{"compound": "tungsten dioxydichloride", "space_group": "Cc", "system": "freestanding sheet, thickness 1 layer", "experimental value": "bulk WO2Cl2 (Cc): band gap = 2.8 eV (UV-vis diffuse reflectance)", "method": "r²SCAN", "calculated E_gap [eV]": 2.55}
{"compound": "C4 Hf1 Ta3", "space_group": "Pmmm", "system": "using the Ta3TiC4 cell parameters", "method": "HSE", "calculated E_gap [eV]": 0.00}
{"compound": "strontium nickelate", "space_group": "P6_3mc", "method": "HSE", "calculated E_gap [eV]": 2.94}
{"compound": "C10H22CoN4O16P4", "space_group": "P-1", "method": "r2SCAN+U+rVV10", "calculated E_gap [eV]": 3.98}